{"compound": "InTeTl", "space_group": "C2/m, no. 12", "method": "r²SCAN", "volume [Å³/atom]": 33.9}
{"compound": "AtBi2GdO4", "space_group": "P4/mmm, no. 123", "method": "r²SCAN", "volume [Å³/atom]": 19.2}
{"compound": "Co6Fe2NiY3", "space_group": "R-3m, no. 166", "method": "PET-OMat-S (machine-learned potential)", "volume [Å³/atom]": 14.6}
{"compound": "GePtZr", "space_group": "Pnma, no. 62", "method": "HSE06", "volume [Å³/atom]": 17.0, "lab value": "volume 16.91 Å³/atom (295 K, diffraction)"}
{"compound": "CrCsGeS3Se", "space_group": "R-3, no. 148", "method": "r²SCAN", "volume [Å³/atom]": 28.8}
{"compound": "AsLa6P3Se2", "space_group": "C2, no. 5", "method": "r2SCAN+SOC", "volume [Å³/atom]": 28.4}
{"compound": "As3Cu11", "space_group": "Amm2, no. 38", "method": "r²SCAN", "volume [Å³/atom]": 12.6}
{"compound": "Sc3Tc", "space_group": "P6_3/mmc, no. 194", "method": "r²SCAN", "volume [Å³/atom]": 19.9}
{"compound": "PbAg2S2", "space_group": "I41/amd", "method": "SevenNet-0 (machine-learned potential)", "volume [Å³/atom]": 24.3}
{"compound": "Po2Th", "space_group": "P-3m1, no. 164", "method": "HSE06+D3", "volume [Å³/atom]": 38.8}
{"compound": "Ge2O3", "space_group": "R-3, no. 148", "method": "rev-vdW-DF2", "volume [Å³/atom]": 13.7}
{"compound": "Sr3Ti2TcO9", "space_group": "C2/c", "method": "r2SCAN+U", "volume [Å³/atom]": 12.1}
{"compound": "ordered Zn0.75Mg0.25S", "space_group": "Cmmm, no. 65", "method": "MACE-MPA-0 (machine-learned potential)", "volume [Å³/atom]": 16.8}
{"compound": "ordered Ta0.125Nb0.875", "space_group": "I4/mmm, no. 139", "method": "MACE-MPA-0 (machine-learned potential)", "volume [Å³/atom]": 18.3}
{"compound": "GaLa4PS2", "space_group": "P2/m, no. 10", "method": "r2SCAN+rVV10", "volume [Å³/atom]": 27.4}
{"compound": "Ag3Br6Lu", "space_group": "P2/m, no. 10", "method": "r2SCAN+rVV10", "volume [Å³/atom]": 27.5}
{"compound": "C28H26Si2", "space_group": "P-1", "method": "r2SCAN+D3(BJ)", "volume [Å³/atom]": 10.4, "lab value": "volume 11.02 Å³/atom (296 K, diffraction)"}
{"compound": "InCrO2", "space_group": "R-3m", "system": "+1% biaxial strain in the (11-20) plane", "method": "MACE-MPA-0 (machine-learned potential)", "volume [Å³/atom]": 13.7}
{"compound": "SeSn", "space_group": "P6_3mc, no. 186", "method": "MACE-MPA-0 (machine-learned potential)", "remark": "doubtful", "volume [Å³/atom]": 34.0, "lab value": "SeSn (Fm-3m): volume 27.27 Å³/atom (diffraction)"}
{"compound": "Cd5Te7Zn2", "space_group": "Imm2, no. 44", "method": "PBEsol", "volume [Å³/atom]": 32.3}
{"compound": "As2BaMn2", "space_group": "I4/mmm, no. 139", "method": "PBE+U", "volume [Å³/atom]": 25.1}
{"compound": "C5Mo4SiW2", "space_group": "P3m1, no. 156", "method": "PET-OMat-S (machine-learned potential)", "volume [Å³/atom]": 11.2}
{"compound": "ordered RbAlSn0.5Si0.5", "space_group": "P4mm, no. 99", "method": "r²SCAN", "volume [Å³/atom]": 29.5}
{"compound": "AuGa2Ti2", "space_group": "P4/mbm, no. 127", "method": "r²SCAN", "volume [Å³/atom]": 16.3}
{"compound": "GeTe3Tl3", "space_group": "R-3, no. 148", "method": "optB88-vdW", "volume [Å³/atom]": 36.6}
{"compound": "CoSc5", "space_group": "C2/m, no. 12", "method": "r²SCAN", "volume [Å³/atom]": 21.9}
{"compound": "Al5Ni2Ta", "space_group": "I4/mmm, no. 139", "method": "r²SCAN", "volume [Å³/atom]": 13.7}
{"compound": "Ag6SeO6", "space_group": "R-3", "method": "PBEsol", "volume [Å³/atom]": 13.4}
{"compound": "HfS2Se2Sn", "space_group": "Cm, no. 8", "system": "-3% uniaxial strain along [001]", "method": "rVV10", "volume [Å³/atom]": 25.0}
{"compound": "Hf3LiN4", "space_group": "I4/mmm, no. 139", "method": "r²SCAN", "volume [Å³/atom]": 11.1}
{"compound": "CsO3U", "space_group": "Pm-3m, no. 221", "method": "r2SCAN+U", "volume [Å³/atom]": 16.9}
{"compound": "rock-salt ThC", "space_group": "Fm-3m", "method": "r²SCAN", "volume [Å³/atom]": 19.3}